DFT results

At the PBEsol level, hcp cobalt shows a resistivity at 300 K (a) of 2.4 μΩ cm and a resistivity at 300 K (c) of 3.1 μΩ cm. When it is measured, the resistivity is 5.544 μΩ cm (hcp, single crystal, in the basal plane, 298 K) and the resistivity is 10.3 μΩ cm (along c, 300 K).

According to r2SCAN, the thulium aluminum silicide Tm<sub>2</sub>AlSi<sub>2</sub> (Immm, No. 71) has a resistivity at 300 K (a) of 29 μΩ cm, a resistivity at 300 K (b) of 16 μΩ cm and a resistivity at 300 K (c) of 41 μΩ cm.

At the r2SCAN level, PrZn<sub>5</sub> intermetallic (P6/mmm, No. 191) shows a resistivity at 300 K (a) of 36 μΩ cm and a resistivity at 300 K (c) of 22 μΩ cm.

According to PBEsol + SOC, SrAuAl<sub>6</sub> intermetallic (P4/mmm, No. 123) has a resistivity at 300 K (a) of 14 μΩ cm and a resistivity at 300 K (c) of 23 μΩ cm.

At the r2SCAN level, LaPdTl (P-62m) shows a resistivity at 300 K (a) of 91 μΩ cm and a resistivity at 300 K (c) of 50 μΩ cm.

At the r2SCAN level, Sc<sub>2</sub>GeAs (Cmcm, No. 63) shows a resistivity at 300 K (a) of 52 μΩ cm, a resistivity at 300 K (b) of 45 μΩ cm and a resistivity at 300 K (c) of 22 μΩ cm.

At the r2SCAN level, La3Pd4Si4 (Immm) shows a resistivity at 300 K (a) of 55 μΩ cm, a resistivity at 300 K (b) of 63 μΩ cm and a resistivity at 300 K (c) of 100 μΩ cm.

According to r2SCAN, LaNi<sub>2</sub>AsN (Cmcm, No. 63) has a resistivity at 300 K (a) of 36 μΩ cm, a resistivity at 300 K (b) of 46 μΩ cm and a resistivity at 300 K (c) of 34 μΩ cm. As measured, it has a resistivity of 350 μΩ cm (polycrystal, 295 K, DC resistivity).

At the r2SCAN level, LaNi<sub>2</sub>Ga<sub>5</sub> intermetallic (Immm, No. 71) shows a resistivity at 300 K (a) of 13 μΩ cm, a resistivity at 300 K (b) of 22 μΩ cm and a resistivity at 300 K (c) of 15 μΩ cm.

At the r2SCAN level, TaPt<sub>2</sub> intermetallic (Cmcm, No. 63) shows a resistivity at 300 K (a) of 27 μΩ cm, a resistivity at 300 K (b) of 22 μΩ cm and a resistivity at 300 K (c) of 20 μΩ cm.